Calculated properties

r2SCAN gives AuCu₄Ca [F4̄3m] a volume of 15 Å³/atom.
MACE-MPA-0 (machine-learned potential) predicts that ZnSrOTe [P6₃mc] has a volume of 24 Å³/atom.
MACE-MPA-0 (machine-learned potential) predicts that Ga₃In₂Sb₃As₂ [R3m] has a volume of 30 Å³/atom.
r2SCAN gives Zr2Ir3Ga9 [Cmcm] a volume of 16 Å³/atom.
r2SCAN predicts that SnLa₃Te₂ [C2/c] has a volume of 35 Å³/atom.
PBEsol+D3(BJ) gives Ag2GaBSSe3 [P1] (+2% biaxial strain in the (001) plane) a volume of 20 Å³/atom.
r2SCAN predicts that Ca₂PCl [R3̄m] has a volume of 25 Å³/atom.
r²SCAN+U gives V₄O₉ [C2/m] a volume of 14 Å³/atom. In the lab, V4O9 (Pnma) shows a volume of 11.76 Å³/atom (diffraction).
r2SCAN gives InPd₃ [Pm3̄m] a volume of 16 Å³/atom.
r²SCAN+rVV10 predicts that ordered CaI₁.₅Cl₀.₅ [C2/m] has a volume of 38 Å³/atom.
r2SCAN predicts that FeB-type TiB has a volume of 11 Å³/atom. Measurements on TiB (Pnma) find a volume of 10.67 Å³/atom (diffraction).
r2SCAN predicts that Os₂Gd₃O₁₀ [P1̄] has a volume of 12 Å³/atom.